Computed values

With r2SCAN+rVV10, we obtain for 2H-NbSe<sub>2</sub> (P6<sub>3</sub>/mmc) a plasma frequency of 1.58 eV, a rms Fermi velocity of 2.59 ×10⁵ m/s, a resistivity times mean free path of 58.2 ×10⁻¹⁶ Ω m², a lowest plasma frequency of 1.46 eV, a highest plasma frequency of 1.64 eV and a resistivity times mean free path along best axis of 55.9 ×10⁻¹⁶ Ω m². Experimentally, it has a plasma energy of 2.71 eV (in the basal plane, from the integrated optical conductivity, on a single crystal).
With r2SCAN meta-GGA, we obtain for MgPd6Au2 (P42/mnm) a plasma frequency of 4.39 eV, a rms Fermi velocity of 3.85 ×10⁵ m/s, a resistivity times mean free path of 11.9 ×10⁻¹⁶ Ω m², a lowest plasma frequency of 4.34 eV, a highest plasma frequency of 4.47 eV and a resistivity times mean free path along best axis of 10.4 ×10⁻¹⁶ Ω m².
Calculations on Pt<sub>7</sub>InP<sub>2</sub> (I4/mmm) with r2SCAN meta-GGA yield a plasma frequency of 4.21 eV, a rms Fermi velocity of 6.70 ×10⁵ m/s, a resistivity times mean free path of 21.1 ×10⁻¹⁶ Ω m², a lowest plasma frequency of 4.10 eV, a highest plasma frequency of 4.26 eV and a resistivity times mean free path along best axis of 20.7 ×10⁻¹⁶ Ω m².
Calculations on CrRh<sub>5</sub>Al<sub>4</sub> (P4/mmm) with r2SCAN meta-GGA yield a plasma frequency of 2.88 eV, a rms Fermi velocity of 2.90 ×10⁵ m/s, a resistivity times mean free path of 22.2 ×10⁻¹⁶ Ω m², a lowest plasma frequency of 2.26 eV, a highest plasma frequency of 3.15 eV and a resistivity times mean free path along best axis of 17.9 ×10⁻¹⁶ Ω m².
With r2SCAN meta-GGA, we obtain for Ta<sub>2</sub>ZnAl<sub>3</sub> (P6<sub>3</sub>/mmc) a plasma frequency of 3.81 eV, a rms Fermi velocity of 5.50 ×10⁵ m/s, a resistivity times mean free path of 19.5 ×10⁻¹⁶ Ω m², a lowest plasma frequency of 3.56 eV, a highest plasma frequency of 4.26 eV and a resistivity times mean free path along best axis of 16.8 ×10⁻¹⁶ Ω m².
Calculations on Y4CoPd3 (P4/mmm) with r2SCAN meta-GGA yield a plasma frequency of 4.45 eV, a rms Fermi velocity of 5.27 ×10⁵ m/s, a resistivity times mean free path of 14.2 ×10⁻¹⁶ Ω m², a lowest plasma frequency of 2.62 eV, a highest plasma frequency of 5.12 eV and a resistivity times mean free path along best axis of 11.3 ×10⁻¹⁶ Ω m².
With r2SCAN meta-GGA, we obtain for ZrPd<sub>4</sub>Pt (Cmmm) a plasma frequency of 4.25 eV, a rms Fermi velocity of 5.31 ×10⁵ m/s, a resistivity times mean free path of 15.5 ×10⁻¹⁶ Ω m², a lowest plasma frequency of 3.95 eV, a highest plasma frequency of 4.45 eV and a resistivity times mean free path along best axis of 14.5 ×10⁻¹⁶ Ω m².
With r2SCAN meta-GGA, we obtain for HfGaSn (Cmcm) a plasma frequency of 4.93 eV, a rms Fermi velocity of 6.52 ×10⁵ m/s, a resistivity times mean free path of 14.2 ×10⁻¹⁶ Ω m², a lowest plasma frequency of 4.27 eV, a highest plasma frequency of 5.73 eV and a resistivity times mean free path along best axis of 10.7 ×10⁻¹⁶ Ω m².
Calculations on La<sub>3</sub>Rh<sub>2</sub>Ir<sub>7</sub> (R-3m) with r2SCAN meta-GGA yield a plasma frequency of 3.16 eV, a rms Fermi velocity of 2.81 ×10⁵ m/s, a resistivity times mean free path of 15.0 ×10⁻¹⁶ Ω m², a lowest plasma frequency of 3.05 eV, a highest plasma frequency of 3.21 eV and a resistivity times mean free path along best axis of 14.2 ×10⁻¹⁶ Ω m².
Calculations on CaPb (P4/mmm) with r2SCAN meta-GGA yield a plasma frequency of 6.28 eV, a rms Fermi velocity of 11.6 ×10⁵ m/s, a resistivity times mean free path of 15.4 ×10⁻¹⁶ Ω m², a lowest plasma frequency of 3.29 eV, a highest plasma frequency of 7.33 eV and a resistivity times mean free path along best axis of 11.7 ×10⁻¹⁶ Ω m².
Calculations on ZrGeAs (Pnma) with r2SCAN meta-GGA yield a plasma frequency of 3.45 eV, a rms Fermi velocity of 4.24 ×10⁵ m/s, a resistivity times mean free path of 18.6 ×10⁻¹⁶ Ω m², a lowest plasma frequency of 2.29 eV, a highest plasma frequency of 3.94 eV and a resistivity times mean free path along best axis of 13.6 ×10⁻¹⁶ Ω m².
With r2SCAN meta-GGA, we obtain for La<sub>2</sub>Rh<sub>4</sub>Ge<sub>3</sub>As (P-4m2) a plasma frequency of 3.76 eV, a rms Fermi velocity of 4.63 ×10⁵ m/s, a resistivity times mean free path of 16.9 ×10⁻¹⁶ Ω m², a lowest plasma frequency of 2.44 eV, a highest plasma frequency of 4.26 eV and a resistivity times mean free path along best axis of 13.0 ×10⁻¹⁶ Ω m².
With r2SCAN meta-GGA, we obtain for URhSi (Pnma) a plasma frequency of 1.63 eV, a rms Fermi velocity of 1.41 ×10⁵ m/s, a resistivity times mean free path of 30.4 ×10⁻¹⁶ Ω m², a lowest plasma frequency of 1.46 eV, a highest plasma frequency of 1.72 eV and a resistivity times mean free path along best axis of 27.5 ×10⁻¹⁶ Ω m².
Calculations on YAg6Ge2 (P4/mmm) with r2SCAN meta-GGA yield a plasma frequency of 5.08 eV, a rms Fermi velocity of 7.54 ×10⁵ m/s, a resistivity times mean free path of 15.3 ×10⁻¹⁶ Ω m², a lowest plasma frequency of 4.75 eV, a highest plasma frequency of 5.68 eV and a resistivity times mean free path along best axis of 12.6 ×10⁻¹⁶ Ω m².
With r2SCAN meta-GGA, we obtain for LaIr<sub>3</sub>Ge<sub>2</sub> (P6/mmm) a plasma frequency of 4.94 eV, a rms Fermi velocity of 8.03 ×10⁵ m/s, a resistivity times mean free path of 17.5 ×10⁻¹⁶ Ω m², a lowest plasma frequency of 2.93 eV, a highest plasma frequency of 7.50 eV and a resistivity times mean free path along best axis of 8.39 ×10⁻¹⁶ Ω m².
With r2SCAN meta-GGA, we obtain for BaAu5Ga3 (Cmcm) a plasma frequency of 3.79 eV, a rms Fermi velocity of 5.77 ×10⁵ m/s, a resistivity times mean free path of 21.0 ×10⁻¹⁶ Ω m², a lowest plasma frequency of 3.23 eV, a highest plasma frequency of 4.49 eV and a resistivity times mean free path along best axis of 15.6 ×10⁻¹⁶ Ω m².
Calculations on Nb3Mo4Cr (P4/mmm) with r2SCAN meta-GGA yield a plasma frequency of 6.58 eV, a rms Fermi velocity of 7.15 ×10⁵ m/s, a resistivity times mean free path of 8.81 ×10⁻¹⁶ Ω m², a lowest plasma frequency of 5.59 eV, a highest plasma frequency of 7.02 eV and a resistivity times mean free path along best axis of 7.84 ×10⁻¹⁶ Ω m².
With r2SCAN meta-GGA, we obtain for La<sub>3</sub>Pd<sub>2</sub>Au (R-3c) a plasma frequency of 2.61 eV, a rms Fermi velocity of 2.88 ×10⁵ m/s, a resistivity times mean free path of 22.1 ×10⁻¹⁶ Ω m², a lowest plasma frequency of 2.28 eV, a highest plasma frequency of 3.17 eV and a resistivity times mean free path along best axis of 14.7 ×10⁻¹⁶ Ω m².
With r2SCAN meta-GGA, we obtain for RuCuZn<sub>3</sub> (Cmcm) a plasma frequency of 4.24 eV, a rms Fermi velocity of 4.91 ×10⁵ m/s, a resistivity times mean free path of 14.5 ×10⁻¹⁶ Ω m², a lowest plasma frequency of 3.90 eV, a highest plasma frequency of 4.56 eV and a resistivity times mean free path along best axis of 12.1 ×10⁻¹⁶ Ω m².
Calculations on ScHfCo<sub>10</sub> (Pmmm) with r2SCAN meta-GGA yield a plasma frequency of 4.02 eV, a rms Fermi velocity of 3.09 ×10⁵ m/s, a resistivity times mean free path of 12.3 ×10⁻¹⁶ Ω m², a lowest plasma frequency of 3.66 eV, a highest plasma frequency of 4.61 eV and a resistivity times mean free path along best axis of 11.2 ×10⁻¹⁶ Ω m².
Calculations on YU<sub>3</sub>P<sub>4</sub> (Cmmm) with r2SCAN meta-GGA yield a plasma frequency of 3.02 eV, a rms Fermi velocity of 3.35 ×10⁵ m/s, a resistivity times mean free path of 22.9 ×10⁻¹⁶ Ω m², a lowest plasma frequency of 2.77 eV, a highest plasma frequency of 3.23 eV and a resistivity times mean free path along best axis of 18.1 ×10⁻¹⁶ Ω m².
Calculations on SrCaPt<sub>2</sub>Ga<sub>2</sub> (P-3m1) with r2SCAN meta-GGA yield a plasma frequency of 5.53 eV, a rms Fermi velocity of 7.13 ×10⁵ m/s, a resistivity times mean free path of 12.7 ×10⁻¹⁶ Ω m², a lowest plasma frequency of 3.16 eV, a highest plasma frequency of 6.39 eV and a resistivity times mean free path along best axis of 9.82 ×10⁻¹⁶ Ω m².
With r2SCAN+rVV10, we obtain for Mg6PdBi3 (P21/m) a plasma frequency of 2.27 eV, a rms Fermi velocity of 5.13 ×10⁵ m/s, a resistivity times mean free path of 58.1 ×10⁻¹⁶ Ω m², a lowest plasma frequency of 0.75 eV, a highest plasma frequency of 3.70 eV and a resistivity times mean free path along best axis of 24.1 ×10⁻¹⁶ Ω m².
Calculations on YMgIr2Ga2 (P-3m1) with r2SCAN meta-GGA yield a plasma frequency of 3.78 eV, a rms Fermi velocity of 6.70 ×10⁵ m/s, a resistivity times mean free path of 24.5 ×10⁻¹⁶ Ω m², a lowest plasma frequency of 1.96 eV, a highest plasma frequency of 4.42 eV and a resistivity times mean free path along best axis of 18.5 ×10⁻¹⁶ Ω m².
With r2SCAN meta-GGA, we obtain for La<sub>8</sub>Co<sub>3</sub>Rh<sub>2</sub> (C2/m) a plasma frequency of 2.41 eV, a rms Fermi velocity of 3.15 ×10⁵ m/s, a resistivity times mean free path of 28.6 ×10⁻¹⁶ Ω m², a lowest plasma frequency of 2.30 eV, a highest plasma frequency of 2.55 eV and a resistivity times mean free path along best axis of 26.0 ×10⁻¹⁶ Ω m².
Calculations on Sc<sub>5</sub>Ru<sub>4</sub>Zn (P4/mmm) with r2SCAN meta-GGA yield a plasma frequency of 5.62 eV, a rms Fermi velocity of 5.81 ×10⁵ m/s, a resistivity times mean free path of 9.64 ×10⁻¹⁶ Ω m², a lowest plasma frequency of 5.22 eV, a highest plasma frequency of 5.81 eV and a resistivity times mean free path along best axis of 8.86 ×10⁻¹⁶ Ω m².
Calculations on GaHfTa<sub>2</sub>N<sub>2</sub> (P6<sub>3</sub>/mmc) with r2SCAN meta-GGA yield a plasma frequency of 4.35 eV, a rms Fermi velocity of 4.93 ×10⁵ m/s, a resistivity times mean free path of 13.7 ×10⁻¹⁶ Ω m², a lowest plasma frequency of 3.20 eV, a highest plasma frequency of 4.82 eV and a resistivity times mean free path along best axis of 11.6 ×10⁻¹⁶ Ω m².
With r2SCAN meta-GGA, we obtain for NbWMo<sub>6</sub> (P4/mmm) a plasma frequency of 6.31 eV, a rms Fermi velocity of 7.83 ×10⁵ m/s, a resistivity times mean free path of 10.6 ×10⁻¹⁶ Ω m², a lowest plasma frequency of 6.30 eV, a highest plasma frequency of 6.32 eV and a resistivity times mean free path along best axis of 10.4 ×10⁻¹⁶ Ω m².
With r2SCAN meta-GGA, we obtain for Ca<sub>3</sub>Sc<sub>2</sub>HfAs<sub>6</sub> (C2/m) a plasma frequency of 3.25 eV, a rms Fermi velocity of 5.23 ×10⁵ m/s, a resistivity times mean free path of 25.7 ×10⁻¹⁶ Ω m², a lowest plasma frequency of 2.50 eV, a highest plasma frequency of 3.57 eV and a resistivity times mean free path along best axis of 21.3 ×10⁻¹⁶ Ω m².
With r2SCAN meta-GGA, we obtain for Sc4Ir2CuZn (R-3m) a plasma frequency of 4.87 eV, a rms Fermi velocity of 5.06 ×10⁵ m/s, a resistivity times mean free path of 11.0 ×10⁻¹⁶ Ω m², a lowest plasma frequency of 4.86 eV, a highest plasma frequency of 4.88 eV and a resistivity times mean free path along best axis of 10.9 ×10⁻¹⁶ Ω m².
Calculations on Sb3TeSe6 (P21/m) with r2SCAN+rVV10 yield a plasma frequency of 1.77 eV, a rms Fermi velocity of 6.27 ×10⁵ m/s, a resistivity times mean free path of 113 ×10⁻¹⁶ Ω m², a lowest plasma frequency of 0.26 eV, a highest plasma frequency of 3.02 eV and a resistivity times mean free path along best axis of 40.8 ×10⁻¹⁶ Ω m².
Calculations on CaY<sub>5</sub>S<sub>6</sub> (C2/m) with r2SCAN meta-GGA yield a plasma frequency of 4.77 eV, a rms Fermi velocity of 6.90 ×10⁵ m/s, a resistivity times mean free path of 16.1 ×10⁻¹⁶ Ω m², a lowest plasma frequency of 4.36 eV, a highest plasma frequency of 5.19 eV and a resistivity times mean free path along best axis of 14.0 ×10⁻¹⁶ Ω m².